A (021)-oriented surface of LuBiO4 (space group C2/c) (a half-occupied layer of O termination above a half-occupied layer of O and O, from the bulk band edges) was studied in HSE06, where its conduction band minimum below the vacuum level equals 5.5 eV.
Within PBEsol, a neutral vacant Pb site (site 1 of 4) in Pb7S2Se5 (space group C2/m) (42-atom supercell, elemental reference states) is found to have a ΔE_f of 2.1 eV.
Gd5As2O10I (space group C2/m) was studied in r²SCAN, where its per-axis rms displacement of Gd atoms from equilibrium at 0 K equals 0.032 Å, its per-axis rms displacement of As atoms from equilibrium at 0 K equals 0.037 Å, its per-axis rms displacement of O atoms from equilibrium at 0 K equals 0.058 Å and its per-axis rms displacement of I atoms from equilibrium at 0 K equals 0.042 Å.
Sb(0001)/TiSi(110) was studied in r2SCAN+rVV10, where its interfacial cleavage energy equals 1.25 J/m², its W_adh (upper limit 2 × metal surface energy) equals 0.60 J/m², its equilibrium contact angle equals 0 deg and its interface distance d_int equals 1.42 Å.
Within r2SCAN shifted to the HSE06 gap, Bi2PdAuO6 (space group P21/c) is found to have a long-wavelength refractive index of 3.04, a high-frequency relative permittivity of 9.24, a n at 589 nm of 3.09, an optical anisotropy Δn in the long-wavelength limit of 0.661, a birefringence at 589 nm of 0.360 and a direct optical absorption onset E_onset at 1 μm⁻¹ of 1.43 eV.
ordered Li2S0.5Se0.5 (space group R-3m) was studied in PBEsol, where its ρ equals 2.360 g/cm³, its mean nearest-neighbor separation equals 2.477 Å, its cell length a equals 4.104 Å, its lattice constant c equals 20.09 Å and its average distance from the Li site to its first coordination shell equals 2.664 Å.
CaS2 (space group I4/mcm) was studied in r²SCAN, where its n-type DOS effective mass equals 2.6 m0, its conduction band effective density of states N_c at 300 K equals 1.1e+20 cm⁻³, its CB1–CB2 separation equals 0.36 eV, its effective hole mass equals 0.48 m0, its valence-band density-of-states effective mass equals 0.60 m0 and its effective density of states at the valence band edge at 300 K equals 1.2e+19 cm⁻³.
Within r²SCAN, CaAu2Si2 (space group I4/mmm) is found to have an atomic volume of 19 Å3/atom. When it is measured, the volume is 18.70 Å³/atom (diffraction).
Within r²SCAN, Au3Pt on amorphous Al2O3 (remark: a learned potential made the glass) is found to have a metal work function after separation from the dielectric of 5.32 eV and an unrelaxed work of adhesion of 0.669 J/m².
CsK2NpCl6 (space group P21/c) was studied in r2SCAN+U, where its μ_0M equals 0.13 T.
SnSb2Te (space group R3m) was studied in r2SCAN+rVV10, where its bulk modulus B_0 equals 33 GPa.
Within r²SCAN, a random alloy of Fe0.75Rh0.25Ga3 (space group P42/mnm) is found to have a formation energy of -0.2 eV atom⁻¹.